Computed values

SrEuMgWO6 (space group F-43m, No. 216) was studied in DFT-r2SCAN, where its E_f equals -3.0 eV atom⁻¹.
CuAl intermetallic (space group P4/nmm, No. 129) was studied in DFT-r2SCAN, where its E_f equals -0.1 eV atom⁻¹. In experiments on CuAl (C2/m), the formation enthalpy is -9.5 kcal/mol (298 K).
LaTa2Ir2 intermetallic (space group I4/mmm, No. 139) was studied in PET-MAD-S 1.6 (machine-learned potential), where its E_f equals -0.6 eV atom⁻¹.
Y2Rh3ZnGa4 (space group P-4m2) was studied in DFT-r2SCAN, where its E_f equals -0.8 eV atom⁻¹.
Within DFT-r2SCAN, Mn4Ga intermetallic (space group I4/m, No. 87) (remark: doubtful: it includes the strain energy of another functional's geometry) is found to have an E_f of 0.4 eV atom⁻¹.
Within SCAN+rVV10, SrNiAl2 intermetallic (space group Cmcm, No. 63) (remark: doubtful: it includes the strain energy of another functional's geometry) is found to have an E_f of -0.5 eV atom⁻¹.
Within DFT-r2SCAN, Hf4Zr4In3 intermetallic (space group Immm, No. 71) is found to have an E_f of -0.2 eV atom⁻¹.
Within DFT-r2SCAN, V3W3Cr intermetallic (space group P-1, No. 2) is found to have an E_f of 0.0 eV atom⁻¹.
Au3NbS3Te (space group R3m, No. 160) was studied in DFT-PBEsol, where its E_f equals -0.3 eV atom⁻¹.
Within DFT-r2SCAN, SrPt3In2 (space group P6/mmm) is found to have an E_f of -0.8 eV atom⁻¹.
tantalum platinum selenide (TaPtSe4) (space group P-3m1, No. 164) (1/1 superlattice) was studied in r2SCAN+D3(BJ), where its E_f equals -0.7 eV atom⁻¹.
barium palladium antimonide (Ba3Pd2Sb4) (space group C2/m, No. 12) was studied in r2SCAN+rVV10, where its E_f equals -1.0 eV atom⁻¹.
Within DFT-r2SCAN, TiOS (space group P213, No. 198) is found to have an E_f of -2.3 eV atom⁻¹.
Within DFT-HSE06, LaYAgAl intermetallic (space group P4mm, No. 99) (remark: doubtful: it includes the strain energy of another functional's geometry) is found to have an E_f of -0.4 eV atom⁻¹.
Within DFT (LDA), cubic spinel germanium nitride is found to have an E_f of -0.3 eV atom⁻¹. In experiments on Ge3N4 (phase not stated), the formation enthalpy is -0.0917 eV/atom (298 K).
GeIrSe (space group P21/c, No. 14) was studied in r2SCAN+rVV10, where its E_f equals -0.4 eV atom⁻¹.
TiP2O7 (space group C2/c) was studied in DFT-r2SCAN, where its E_f equals -2.7 eV atom⁻¹.
rock-salt LaS (space group Fm-3m) was studied in revPBE, where its E_f equals -2.1 eV atom⁻¹. When it is measured, the formation enthalpy is -455 kJ/mol, or -2.36 eV/atom (298 K, thermochemical tables).
Within DFT-r2SCAN, Mn5RhIr4Pd intermetallic (space group P4/mmm, No. 123) is found to have an E_f of -0.4 eV atom⁻¹.
magnesium vanadium oxide (MgV2O4) (space group C2/c, No. 15) was studied in r2SCAN+U, where its E_f equals -2.6 eV atom⁻¹.
Within DFT-PBEsol, V2Co3Ni3 intermetallic (space group Pmmm, No. 47) is found to have an E_f of -0.2 eV atom⁻¹.
NiAg intermetallic (space group Pmma, No. 51) was studied in DFT-r2SCAN, where its E_f equals 0.3 eV atom⁻¹.
cadmium zinc telluride (CdZn4Te5) (space group I-4m2, No. 119) was studied in r2SCAN+rVV10, where its E_f equals -0.5 eV atom⁻¹.
C6H4BCl3N2Se (space group C2/m) was studied in PBEsol+D3(BJ) (remark: doubtful: it includes the strain energy of another functional's geometry), where its E_f equals -0.2 eV atom⁻¹.